Simulation summary

PbCu2MnCl8 (P-1) / HSE06 hybrid DFT / sizes of the largest moments within atomic spheres (Mn) 4.15 μB / sizes of the largest moments within atomic spheres (Cu) 0.56 μB
MgGeN2 (I-42d) / an optimally tuned hybrid with spin-orbit coupling / calculated band gap 4.5 eV; vs lab value: MgGeN2 (Pna21): band gap = 4.28 eV (film, optical transmittance)
Y2Ag6Al (P-3m1) / r2SCAN meta-GGA / resistivity times mean free path along worst axis 19.8 ×10⁻¹⁶ Ω m²
TiCu2Au2 (C2/m) / r2SCAN meta-GGA / interband ε2 (0.5 eV) 36 / interband ε2 (0.75 eV) 27 / interband ε2 (1 eV) 29 / interband ε2 (1.25 eV) 36 / interband ε2 (1.5 eV) 34 / interband ε2 (2 eV) 21
CuSiO3 (Pmma) / vdW-DF-cx+U (remark: not the ground state) / calculated gap between filled and empty levels 1.884 eV
monoclinic CuO / HSEsol / calculated least direct gap 2.72 eV
double half-Heusler Ti2Ni2InSb / r2SCAN meta-GGA / energy above hull 0.0 meV/atom / cohesive energy 4.49 eV/atom / density 7.26 g/cm³ / formation energy with spin-orbit coupling -0.549 eV/atom
AgCu4NiSn2 (Pm) / PET-OMat-S (machine-learned potential) / formation energy 0.0 eV/atom